First-principles data

| crystal | symmetry | case | theory | atomic volume [A^3/atom] | experiment |
|---|---|---|---|---|---|
| EuYbSi4N7 | P6_3mc | - | DFT-r2SCAN | 11.6 | volume = 11.62 Å³/atom (293 K, diffraction) |
| SrZnTeO5 | C2/c | - | DFT-r2SCAN | 13.6 | - |
| Ru5CoNi2 | I4/mmm | at a pressure of 16 GPa | DFT-r2SCAN | 12.0 | - |
| Cs2LiVI6 | C2/m | - | r²SCAN+U+rVV10 | 38.5 | - |
| ordered In0.5Al0.5Br3 | R3 | - | r²SCAN+rVV10 | 28.9 | - |
| NiPtSb4 | P2/m | - | DFT-r2SCAN | 22.5 | - |
| TaCl4F | I-4 | - | r²SCAN+rVV10 | 26.0 | volume = 26.39 Å³/atom (diffraction) |
| Fe21Ga7O40 | C2 | - | r²SCAN+U | 10.8 | - |
| LaOs2Zn2C | P4/mmm | - | DFT (LDA) | 15.2 | - |
| Ag2Cd7S8 | P-4m2 | - | r²SCAN+rVV10 | 24.1 | - |
| Bi4Mn6O19 | I23 | - | SCAN | 11.1 | - |
| InZnAs2 | P2/m | - | BEEF-vdW | 23.5 | - |
| MgCd3Se4 | C2/m | - | optPBE-vdW | 23.4 | - |
| RbCsHgTe | F-43m | - | DFT-HSE06 | 44.0 | - |
| MnNi6Ga | P4/mmm | - | DFT-r2SCAN | 11.1 | - |
| α-tungsten monocarbide | - | under uniaxial strain of +1.2% in the [1-100] direction | HSEsol | 10.2 | unstrained WC (P-6m2): volume = 10.38 Å³/atom (diffraction) |
| Nb2WCo9 | P4/mmm | - | DFT-r2SCAN | 11.7 | - |
| ZrNb3Co8 | P3m1 | - | DFT-r2SCAN | 13.2 | - |
| MoFeIr2 | P4/mmm | under uniaxial strain of -1.2% in the [001] direction | DFT-HSE06 | 13.2 | - |
| Sr3W2O9 | C2/c | - | DFT-r2SCAN | 12.9 | - |
| CaRhAuGa2 | P4/nmm | - | DFT-r2SCAN | 19.3 | - |
| TiNb5NiPt | Pmm2 | ε_biax = -1.5% in the (100) plane | DFT-HSE06 | 16.1 | - |
| TiFeCoSi | F-43m | -0.75% biaxial strain in the (001) plane | DFT-r2SCAN | 11.4 | - |
| SbInSe3 | R3c | - | DFT-PBEsol | 27.5 | - |
| perfluoronaphthalene (C10F8) | - | under uniaxial strain of +1.6% in the [010] direction | PET-OMat-S+D3(BJ) (machine-learned potential) | 13.1 | unstrained C10F8 (P21/c): volume = 11.76 Å³/atom (100 K, diffraction) |
| KMo14Sb4 | P4/mmm | - | DFT-r2SCAN | 19.9 | - |
| C3H8CoN2O6 | P2_12_12_1 | - | r²SCAN+U+rVV10 | 9.9 | volume = 10.03 Å³/atom (110 K, diffraction) |
| KSbTe2 | Fd-3m | - | DFT-r2SCAN | 35.6 | - |
| Tl4VCl6 | P4/mnc | - | r²SCAN+U+rVV10 | 27.6 | - |
| Mg6MnPt5 | Immm | - | DFT-r2SCAN | 15.8 | - |
| MgVRh2 | P4/mmm | - | DFT-r2SCAN | 14.2 | - |
| h-BN-type zinc monoxide | - | - | DFT-r2SCAN | 11.3 | ZnO (P63mc): volume = 11.90 Å³/atom (298 K, diffraction) |